DFT results

| Crystal | Symmetry | Case | Method | Remark | Result | experiment |
|---|---|---|---|---|---|---|
| Pd6Pt2Bi | C2/m | - | r2SCAN meta-GGA | - | volume 15.9 Å³/atom | - |
| Co2CuIn4 | C2/m | - | DFT (PBEsol) | - | lowest optical phonon at the zone centre (negative if imaginary) 36.19 cm⁻¹ | - |
| RaYF5 | C2/c | - | r2SCAN meta-GGA | - | formation energy -4.34 eV/atom | - |
| La2Te4O11 | C2/c | p-type carriers | r²SCAN + SOC | - | Seebeck coefficient at 900 K (doping 1e+18 per cm³) 732 μV/K; Seebeck coefficient at 900 K (doping 1e+19 per cm³) 534 μV/K; Seebeck coefficient at 900 K (doping 1e+20 per cm³) 338 μV/K; Seebeck coefficient at 900 K (doping 1e+21 per cm³) 156 μV/K | - |
| Zn3P2 | Ia-3 | - | r2SCAN meta-GGA | - | calculated band gap 0.63 eV | Zn3P2 (P42/nmc): band gap 1.51 eV (300 K) |
| ZnNpF6 | Fm-3m | - | HSE06 hybrid DFT | - | calculated least direct gap 4.24 eV | - |
| La3PdCu2In3 | P-62m | - | r2SCAN meta-GGA | - | bulk modulus 71 GPa | - |
| silver selenate (Ag2SeO4) | Fddd | (010) face, terminated by 2 O over Ag | r2SCAN meta-GGA | - | surface energy 0.37 J/m2 | - |
| Ca2ZrSe4 | Pbam | at a temperature of 300 K | r²SCAN+rVV10 | - | frequency below which heat is carried in 100 nm grains (50%) 59 cm-1; frequency below which heat is carried in 100 nm grains (90%) 171 cm-1 | - |
| TlAg2RhF6 | R-3 | - | r2SCAN meta-GGA | - | mean Bader charge (Tl) 0.91 e; mean Bader charge (Ag) 0.78 e; mean Bader charge (Rh) 1.65 e; mean Bader charge (F) -0.69 e | - |
| Ti2FeSb | P21/m | - | r2SCAN meta-GGA | - | magnetic moment 0.00 μB/atom | - |
| Mo2OF8 | C2/m | - | r²SCAN+U+rVV10 | elastically unstable | elastic constant (C11) 23.1 GPa; elastic constant (C12) 7.6 GPa; elastic constant (C13) 22.7 GPa; elastic constant (C22) 30.1 GPa; elastic constant (C23) 2.3 GPa; elastic constant (C33) 101 GPa | - |
| Al5As4Bi | I-4 | - | HSE06 hybrid DFT | - | formation energy -0.49 eV/atom | - |
| Zn3CoFe8O16 | P-4m2 | - | r²SCAN+U | - | vibrational free energy (50 K) 65 meV/atom; vibrational free energy (100 K) 64 meV/atom; vibrational free energy (200 K) 57 meV/atom; vibrational free energy (298 K) 42 meV/atom; vibrational free energy (600 K) -41 meV/atom; vibrational free energy (1000 K) -205 meV/atom | - |
| CsLiTeBr6 | P312 | - | r2SCAN meta-GGA | - | mean electronic relative permittivity 3.306; long-wavelength refractive index (mean over directions) 1.818; birefringence (extraordinary less ordinary index) -0.183 | - |
| Ba6NiPdAu2 | R3 | - | r2SCAN meta-GGA | - | resistivity times mean free path along worst axis 65.6 ×10⁻¹⁶ Ω m² | - |
| NaSrIrH6 | P3m1 | - | TM | - | formation energy -0.48 eV/atom | - |
| Be2GeO4 | R-3 | - | r2SCAN meta-GGA | - | electrons per atom (filled shells, Ge 4s) 0.6; band centre from the valence band top (filled shells, Ge 4s) -7.42 eV; electrons per atom (filled shells, Ge 4p) 1.0; band centre from the valence band top (filled shells, Ge 4p) -4.35 eV; electrons per atom (filled shells, O 2p) 5.0; band centre from the valence band top (filled shells, O 2p) -2.87 eV | - |
| CaAlGe2 | P-3m1 | - | r2SCAN meta-GGA | - | width of the hyperbolic range of photon energy 0.00 eV; chroma C* 3; lightness L* 73.6; redness a* 0.00; yellowness b* -3; least plasma energy over polarisations 1.22 eV | - |
| BiMgVO5 | P21/c | chromium substituting for magnesium | r²SCAN with HSE06 band edges | further charges may be stable | transition level above valence band (+3/+2) 0.39 eV; transition level below conduction band (+3/+2) 4.01 eV; transition level above valence band (+2/+1) 0.98 eV; transition level below conduction band (+2/+1) 3.41 eV; transition level above valence band (+1/0) 3.58 eV | - |
| Zr5Ni2Au | P-4m2 | - | HSE06 hybrid DFT | - | calculated band gap 0.00 eV | - |
| BaSrVS4 | P21/m | - | r²SCAN+rVV10 | - | field gradient Vzz (Ba) 3.56 ×10²¹ V/m²; field gradient's asymmetry (Ba) 0.77; quadrupole coupling size (Ba) 20.3 MHz; highest NQR line (Ba) 11.1 MHz; field gradient Vzz (Sr) -3.31 ×10²¹ V/m²; field gradient's asymmetry (Sr) 0.96 | - |
| Pu2Rh2In | P4/mbm | uniaxially strained by +2.4% along [100] | DFT-LDA | - | density of states within about 0.2 eV of the Fermi level 2.873 states/eV per atom; spin polarisation near the Fermi level 79.33 %; largest spin moment on one atom 4.812 μB | - |
| MgTaN2 | P4/mmm | - | r2SCAN meta-GGA | - | colour CIELAB (L*) 80; colour CIELAB (a*) -2; colour CIELAB (b*) 60; colour CIELAB (C*) 61 | - |